Computed values

| compound | space group | system | method | result | observed |
|---|---|---|---|---|---|
| RbKZn2P2 | P-3m1 | - | HSE06 | lattice parameter a 4.102 angstrom; length of lattice vector c 10.55 angstrom; density 3.426 g/cm^3; mean nearest-neighbour distance 2.760 angstrom | - |
| WUB4 | Cmmm, orthorhombic | +1% biaxial strain parallel to (001) | PBEsol | lattice parameter a 7.387 angstrom; cell parameter along the b axis 9.420 angstrom; length of lattice vector c 3.569 angstrom; density 12.44 g/cm^3; mean nearest-neighbour distance 1.992 angstrom; shortest center-to-vertex distance in the U coordination polyhedron 2.650 angstrom | - |
| GaCsF4 | P4/mmm, tetragonal | - | r2SCAN | lattice parameter a 3.879 angstrom; length of lattice vector c 6.453 angstrom; density 4.764 g/cm^3; mean nearest-neighbour distance 2.073 angstrom; mean Ga–neighbor distance (6 nearest neighbors) 1.902 angstrom | - |
| RaO | P6_3/mmc, hexagonal | - | r2SCAN | lattice parameter a 3.923 angstrom; length of lattice vector c 6.813 angstrom; density 8.854 g/cm^3; mean nearest-neighbour distance 2.834 angstrom | - |
| CrSrF6 | R-3m, rhombohedral | - | r2SCAN | lattice parameter a 7.106 angstrom; length of lattice vector c 6.834 angstrom; density 4.227 g/cm^3; mean nearest-neighbour distance 1.925 angstrom | a = 7.109, c = 6.863 Å |
| AuPS2 | Cm, monoclinic | - | r²SCAN+D3(BJ) | lattice parameter a 11.52 angstrom; cell parameter along the b axis 3.585 angstrom; length of lattice vector c 4.294 angstrom; density 5.616 g/cm^3; mean nearest-neighbour distance 2.086 angstrom; cell angle beta (conventional cell) 103.2 deg | - |
| Ga5Fe | I4/mcm, tetragonal | Zn-for-Ga substitution (2-fold site), 1/20 substitution | PBEsol | lattice parameter a 6.211 angstrom; length of lattice vector c 9.541 angstrom; average distance from the dopant site to its 2 nearest neighbors 2.441 angstrom; relative change in mean atomic volume -0.627 % | - |
| Ag6RbCsTe4 | C2/m, monoclinic | uniaxially strained by -0.8% along [001] | HSE06 | lattice parameter a 18.09 angstrom; cell parameter along the b axis 6.170 angstrom; length of lattice vector c 10.57 angstrom; density 4.785 g/cm^3; mean nearest-neighbour distance 2.872 angstrom; shortest center-to-vertex distance in the Ag coordination polyhedron 2.667 angstrom | - |
| Al3CuNiPt | P3m1, trigonal | uniaxially strained by -2.4% along [1-100] | r2SCAN | lattice parameter a 4.126 angstrom; length of lattice vector c 5.176 angstrom; density 8.517 g/cm^3; mean nearest-neighbour distance 2.511 angstrom; shortest center-to-vertex distance in the Pt coordination polyhedron 2.556 angstrom; distance from platinum to the furthest atom in its first coordination sphere 2.612 angstrom | - |
| MoTiW2Te8 | P3m1, trigonal | - | r²SCAN+rVV10 | lattice parameter a 3.586 angstrom; length of lattice vector c 28.23 angstrom; density 8.091 g/cm^3; mean nearest-neighbour distance 2.735 angstrom | - |
| Nb2O5 | C2/m, monoclinic | Pt-for-Nb substitution, 1/8 substitution | HSE06 | lattice parameter a 8.286 angstrom; cell parameter along the b axis 6.726 angstrom; length of lattice vector c 5.505 angstrom; average distance from the dopant site to its 5 nearest neighbors 1.911 angstrom; relative change in mean atomic volume -3.529 % | - |
| K4IClBr2 | I-4, tetragonal | +0.75% biaxial strain parallel to (001) | PBEsol | lattice parameter a 7.504 angstrom; length of lattice vector c 14.00 angstrom; density 2.016 g/cm^3; mean nearest-neighbour distance 3.104 angstrom; shortest center-to-vertex distance in the Br coordination polyhedron 3.151 angstrom; distance from bromine to the furthest atom in its first coordination sphere 3.182 angstrom | - |
| Ca4MgSn3 | C2/c | - | PBEsol | lattice parameter a 13.56 angstrom; cell parameter along the b axis 12.17 angstrom; length of lattice vector c 5.989 angstrom | - |
| Zn9Hf2Sc | C2/m, monoclinic | - | r2SCAN | lattice parameter a 8.968 angstrom; cell parameter along the b axis 5.175 angstrom; length of lattice vector c 8.712 angstrom | - |
| δ-Al3Pd2 | P-3m1, trigonal | Pb-for-Pd substitution, doped with 3.57% lead | r2SCAN | lattice parameter a 4.235 angstrom; length of lattice vector c 5.190 angstrom; average distance from the dopant site to its 11 nearest neighbors 2.896 angstrom; relative change in mean atomic volume 1.420 % | - |
| stannite HgCu2GeS4 | I-42m, tetragonal | Sc-for-Ge substitution, 1/4 substitution | r2SCAN | lattice parameter a 5.502 angstrom; length of lattice vector c 10.70 angstrom; average distance from the dopant site to its 4 nearest neighbors 2.436 angstrom; relative change in mean atomic volume 1.688 % | - |
| fluorite TbO2 | - | valence configuration includes 4f | PBEsol | lattice parameter a 5.246 angstrom | a = 5.21 Å (CaF2 type (C1)) |
| C2H7ClN4O4S | P-1, triclinic | - | HSE06+D3 | lattice parameter a 5.788 angstrom; cell parameter along the b axis 8.502 angstrom; length of lattice vector c 9.067 angstrom; density 1.808 g/cm^3; mean nearest-neighbour distance 1.189 angstrom | - |
| InAu2Fe | Pmmm, orthorhombic | uniaxially strained by +1.5% along [100] | PBEsol | lattice parameter a 4.052 angstrom; cell parameter along the b axis 4.010 angstrom; length of lattice vector c 4.092 angstrom; density 14.10 g/cm^3; mean nearest-neighbour distance 2.850 angstrom; shortest center-to-vertex distance in the Au coordination polyhedron 2.850 angstrom | - |
| TiZr2S5Se | Cm | -2.25% biaxial strain in the (001) plane | r²SCAN+D3(BJ) | lattice parameter a 12.97 angstrom; cell parameter along the b axis 3.531 angstrom; length of lattice vector c 8.675 angstrom; density 4.059 g/cm^3; mean nearest-neighbour distance 2.494 angstrom; shortest center-to-vertex distance in the S coordination polyhedron 2.424 angstrom | - |
| Nb8Fe | I4/mmm | - | r2SCAN | lattice parameter a 9.707 angstrom; length of lattice vector c 3.259 angstrom; density 8.644 g/cm^3; mean nearest-neighbour distance 2.754 angstrom | - |
| Sn2Si4C3Ge3 | Pmm2, orthorhombic | - | r2SCAN | lattice parameter a 3.651 angstrom; cell parameter along the b axis 11.07 angstrom; length of lattice vector c 5.117 angstrom; density 4.847 g/cm^3; mean nearest-neighbour distance 2.117 angstrom; shortest center-to-vertex distance in the Sn coordination polyhedron 2.239 angstrom | - |
| Al2GaP3 | Imm2, orthorhombic | - | r2SCAN | lattice parameter a 3.867 angstrom; cell parameter along the b axis 11.60 angstrom; length of lattice vector c 5.462 angstrom; density 2.937 g/cm^3; mean nearest-neighbour distance 2.366 angstrom; shortest center-to-vertex distance in the P coordination polyhedron 2.366 angstrom | - |
| In2Pt4LaCa | P-6m2, hexagonal | Fe-for-Pt substitution (next to 3 Ca, 3 In, 1 La and 4 Pt), 1/16 substitution | r2SCAN | lattice parameter a 4.611 angstrom; length of lattice vector c 9.214 angstrom; average distance from the dopant site to its 11 nearest neighbors 2.949 angstrom; relative change in mean atomic volume 0.222 % | - |